Calculated properties

Within DFT-r2SCAN, Hf2MnIr (P4/mmm) is found to have a real part of the dielectric function at 633 nm of 15 and an imaginary part of the dielectric function at 633 nm of 25.

C10H16Ga2 (#14) was studied in r²SCAN+rVV10, where its conduction-band effective mass equals 1.50 mₑ.

SrTm2O4 (#62) (absolute temperature 300 K) was studied in DFT-r2SCAN, where its median phonon group velocity (heat-carrying modes, minimum-κ direction) equals 2.1 km s⁻¹ and its median heat-carrier lifetime in the least thermally conductive direction equals 20 ps.

Within r²SCAN+U, ZnCr2TiO6 (#146) is found to have a computed hydrostatic deformation potential of the lowest direct gap (dE/d ln V) of 0.99 eV, a normalized volume derivative of the magnetic moment, (V/M)(dM/dV) of 0.16 and a bulk modulus B of 211 GPa.

Within r²SCAN+U, Ce2Ta2O7Cl2 (C2/m) is found to have a maximum integrated spin magnetization within an atomic sphere of 0.93 μ_B.

melilite-type distrontium zinc disilicate was studied in r²SCAN0 (remark: without LO-TO splitting), where its highest-frequency Γ mode without LO–TO splitting equals 1041 cm⁻¹. Measurements on it find a highest zone-centre phonon of 1007 cm⁻¹ (powder, FT-IR absorption in KBr discs).

ordered Si0.5Ge0.5S2 (#88) was studied in rVV10, where its lowest optical phonon frequency at Γ (imaginary shown as negative) equals 42.35 cm⁻¹.

caesium hexachloroniobate(V) (#216) was studied in DFT-HSE06 (remark: doubtful), where its hole eff. mass (directional harmonic avg.) equals 2.841 mₑ.

NbCuGaAl (#47) was studied in DFT-r2SCAN, where its CIELAB lightness L* equals 73, its a* value equals 0.00, its CIE b* equals 1 and its metric chroma C*_ab equals 1.

Within r²SCAN+rVV10 with HSE06 band edges, R-3m Ba3V2O8(0001) on Cmcm Ta3N5(110) is found to have a valence band offset of the film with respect to the substrate of -2.80 eV and a conduction band offset of the film with respect to the substrate of 0.310 eV.

Within r²SCAN with HSE06 band edges, HfN on 6H-SiC(000-1) (remark: this method failed its lab check) is found to have an electron injection barrier of 0.90 eV and a hole injection barrier of 2.01 eV.

Be2GeSiP4 (I-4) was studied in HSE06 with spin-orbit coupling where it matters, at 300 K, where its HSE06 hole DOS mass equals 0.68 mₑ.